crystal  space group  case  method  remark  result  measured
Au₃AgIn  P3m1, no. 156  -  DFT (PBE)  -  electronic DOS in a window of about ±0.4 eV centered on the Fermi energy 0.380 states/eV per atom  -
HfTiN  Cmmm, no. 65  1/1 SL  DFT (PBEsol)  -  electronic DOS in a window of about ±0.4 eV centered on the Fermi energy 0.492 states/eV per atom  -
In3AsSb2  P3m1  -  revPBE  doubtful  electronic DOS in a window of about ±0.4 eV centered on the Fermi energy 0.043 states/eV per atom  -
Y2C2IBr  -  sheet  r2SCAN meta-GGA  -  electronic DOS in a window of about ±0.4 eV centered on the Fermi energy 0.249 states/eV per atom  -
CaCd  R3̄m, no. 166  -  DFT (PBEsol)  -  electronic DOS in a window of about ±0.4 eV centered on the Fermi energy 0.641 states/eV per atom; maximum zone-centre vibrational frequency of the computational cell 170.1 cm^-1  -
TiNbCo4  F-43m  Au substituting for Co, 1 in 16  LAK  -  electronic DOS in a window of about ±0.4 eV centered on the Fermi energy 1.197 states/eV per atom  -
Au₄PbSiP₂Sb₂  Amm2, no. 38  -  DFT (PBEsol)  -  electronic DOS in a window of about ±0.4 eV centered on the Fermi energy 0.375 states/eV per atom  -
Nb₂TaCN₂  Amm2, no. 38  -  DFT (PBEsol)  -  electronic DOS in a window of about ±0.4 eV centered on the Fermi energy 0.428 states/eV per atom  -
AuInO₂  R3̄m, no. 166  point defect Auᵢ×, periodic cell with 28 atoms  r2SCAN meta-GGA  -  electronic DOS in a window of about ±0.4 eV centered on the Fermi energy 0.073 states/eV per atom  -
Ta₃V  Fm3̄m, no. 225  -  WC  -  electronic DOS in a window of about ±0.4 eV centered on the Fermi energy 1.407 states/eV per atom  -
TaTiC₂  P4/mmm, no. 123  1/1 SL  DFT (PBEsol)  doubtful  electronic DOS in a window of about ±0.4 eV centered on the Fermi energy 0.289 states/eV per atom  -
β-zirconium  -  -  WC  -  electronic DOS in a window of about ±0.4 eV centered on the Fermi energy 1.751 states/eV per atom  -
AlB2-type hafnium diboride  -  -  DFT (PBEsol)  -  electronic DOS in a window of about ±0.4 eV centered on the Fermi energy 0.092 states/eV per atom; polycrystalline shear modulus in the Voigt-Reuss-Hill approximation 257.0 GPa; Hill Young's modulus EH 583.1 GPa; C11 629.0 GPa; C12 64.79 GPa; C13 134.4 GPa  shear modulus 228 GPa, Young's modulus 500 GPa (polycrystal)
CaCuP  P6₃/mmc, no. 194  point defect V_P×, periodic cell with 24 atoms  WC  -  electronic DOS in a window of about ±0.4 eV centered on the Fermi energy 0.331 states/eV per atom  -
HfTiNb2N4  Pmm2  neutral N vacancy (next to 2 Hf, 2 Nb and 2 Ti), 32-atom cell  DFT (PBE)  -  electronic DOS in a window of about ±0.4 eV centered on the Fermi energy 0.407 states/eV per atom  -
rock-salt lanthanum monoselenide  -  -  DFT (PBEsol)  -  electronic DOS in a window of about ±0.4 eV centered on the Fermi energy 0.587 states/eV per atom; polycrystalline shear modulus in the Voigt-Reuss-Hill approximation 35.53 GPa; Hill Young's modulus EH 92.58 GPa; C11 199.9 GPa; C12 17.37 GPa; C44 16.56 GPa  -
YMg  R-3m  -  WC  -  electronic DOS in a window of about ±0.4 eV centered on the Fermi energy 1.053 states/eV per atom  -